Simulation summary

Ag4O3 (I41/amd) / HSE06 / formation energy per atom 0.10 eV/atom
Al3Ru2 (I4/mmm), (110) biaxial strain, ε = -3% / r²SCAN / atomic volume 12.9 Å^3/atom
TlHBr2 (I4/mcm) / r²SCAN / r2SCAN band gap without spin-orbit coupling 2.46 eV
C14H14N4S2 (P21/c) / HSE06 / calculated min. direct gap 2.76 eV / calculated electronic band gap Eg with SOC included 2.76 eV
a-Hf–Zr–O (18.7 at.% Hf, 14.7 at.% Zr and 66.7 at.% O) / r²SCAN+rVV10 (remark: a learned potential made the glass) / k_min(300 K) in the Cahill-Pohl model 0.98 W/mK / high-temperature minimum thermal conductivity (Cahill model) 1.1 W/mK / P-wave velocity VP 5.08 km s⁻¹ / vT 2.72 km s⁻¹
a-Zn–In–Al–O (23.7 at.% Zn, 15.2 at.% In, 5.8 at.% Al and 55.3 at.% O) / r²SCAN+rVV10 (remark: a learned potential made the glass) / ρ 5.77 g/cc
Eu3N7P3 (P2/c) / r²SCAN shifted to the HSE06 gap / n∞ 2.29 / high-frequency dielectric constant 5.23 / real refractive index (589 nm) 2.53 / static electronic birefringence 0.079 / optical birefringence at 589 nm 0.172 / photon energy hν at the 1 per micron onset of direct absorption 2.41 eV
t-zirconia / r²SCAN / bulk modulus K 191 GPa; vs measured: ZrO2 (ZrO2 type, 7-coordinated, P21/c): bulk modulus 210 GPa
C2MoN2Nb3 (P3m1) / r²SCAN / average DOS within approximately ±0.2 eV of the Fermi level 0.276 states/eV per atom
Rh2Si2U (I4/mmm) / rVV10 / average DOS within approximately ±0.4 eV of the Fermi level 1.127 states/eV per atom / largest single-site spin moment (m_max) 1.935 Bohr magnetons; vs measured: ordered moment 1.96 μB (powder, for U, 4.2 K, neutron diffraction)
tellurium trioxide (C2/m), conduction-band electrons / HSE06+SOC / maximum power factor per unit relaxation time (PF/τ) at 300 K 2.9 ×10¹⁰ W/(m K² s) / maximum power factor per unit relaxation time (PF/τ) at 600 K 7.9 ×10¹⁰ W/(m K² s) / maximum power factor per unit relaxation time (PF/τ) at 900 K 14 ×10¹⁰ W/(m K² s)
AuGdInLi (F-43m) / HSE06 / calculated min. direct gap 0.43 eV / calculated electronic band gap Eg with SOC included 0.23 eV
interface between a-Si0.6Al0.4N1.2 and gallium nitride / r²SCAN (remark: a learned potential made the glass) / density of the insulating layer 2.761 g/cc / ion-clamped dielectric constant of the insulator 3.922
CrMn2NSb (P4/mmm) / r²SCAN / size of the Mn NMR quadrupolar coupling CQ 64.2 MHz / highest zero-field quadrupole resonance frequency of the Mn nuclei 19.1 MHz / EFG tensor eigenvalue Vzz for Sb -1.98 ×10²¹ V/m² / η of the EFG at Sb 0.00 / size of the Sb NMR quadrupolar coupling CQ 26.0 MHz / highest zero-field quadrupole resonance frequency of the Sb nuclei 7.80 MHz
Cu2ZrTe2S (C2/m), at 300 K / r²SCAN / 50% thermal conductivity accumulation frequency at 100 nm grain size 41 cm⁻¹ / 90% thermal conductivity accumulation frequency at 100 nm grain size 81 cm⁻¹
AsCaF5 (P21/c) / r²SCAN / mh* (8° from a*) 5.1 m0 / effective hole mass parallel to b 7.2 m0 / mh at 8° to [001] 8.1 m0
BaCu2GeS4 (P3121), +0.8% biaxial strain in the (0001) plane / r²SCAN / frequency of the lowest Γ-point optical mode (negative values denote imaginary frequencies) 48.01 cm⁻¹ / relative permittivity εr (electronic contribution, averaged over directions) 7.037 / n_avg (long-wavelength limit, mean over directions) 2.653
ordered CdTe0.2S0.8 (I-4m2), substitutional nitrogen on the sulfur site (N(S)), 4f position, fractional coordinates 0, 0.5, 0.64, optimal growth conditions for forming this defect / r²SCAN+rVV10 with HSE06 band edges / charge-state +1 formation energy (EF at the VB maximum) 3.92 eV / charge-state 0 formation energy (EF at the VB maximum) 3.31 eV / charge-state -1 formation energy (EF at the VB maximum) 3.40 eV
AlCu2InS4 (I-4) / r²SCAN / strongest IR peak position 425 cm⁻¹ / intensity of the strongest IR band 834 km/mol / combined IR intensity of all vibrational modes 2240 km/mol / largest ωLO among the polar modes 450 cm⁻¹
Hf2Rh (I4/mmm) / r²SCAN / atomic volume 18.6 Å^3/atom
marcasite-type iron diselenide (Pnnm), substitutional sulfur on the selenium site (S(Se)), optimal growth conditions for forming the defect / r²SCAN with HSE06 band edges / charge-state +1 formation energy (EF at the VB maximum) -0.15 eV / charge-state 0 formation energy (EF at the VB maximum) 0.18 eV
K2CuGaS3 (C2/m) / r²SCANh / formation energy per atom -1.08 eV/atom
luzonite-type In3GaAs4 (P-43m) / HSE06+SOC / intrinsic σ/τ at 300 K 0.00012 ×10¹⁸ per Ω m s / intrinsic σ/τ at 600 K 0.032 ×10¹⁸ per Ω m s / intrinsic σ/τ at 900 K 0.25 ×10¹⁸ per Ω m s
CuGa4Ir (I41/amd) / r²SCAN / bare conduction-electron plasma energy Ep 6.22 eV / lowest bare plasma energy over all polarisations 5.83 eV / lowest bulk plasmon energy 15.03 eV / quasi-static Q_LSPR (−ε1/ε2) at 633 nm 1.3 / solar energy absorption of an opaque layer 27 % / visible light transmittance of a 10 nm film 37 %